* Bi2Pd (Fm-3m, #225), spin-orbit: if heavy: Eliashberg theory (on r2SCAN's linear response, with PBEsol's spin-orbit correction) electron-phonon coupling λ in r2SCAN, with any correction for spin-orbit coupling 0.43, logarithmic mean energy of the phonons that couple in r2SCAN, with any correction for spin-orbit coupling 8.0 meV, Sommerfeld coefficient γ in r2SCAN, with any correction for spin-orbit coupling 3.98 mJ/(mol K²), London penetration depth without defects in r2SCAN, with any correction for spin-orbit coupling 53 nm, product of λ and the phonons' mean square energy in r2SCAN, with any correction for spin-orbit coupling 39 meV² [measured: Bi2Pd (I4/mmm): Sommerfeld coefficient = 7.38 mJ/(mol K²) (at a low temperature, by relaxation calorimetry, on a single crystal)]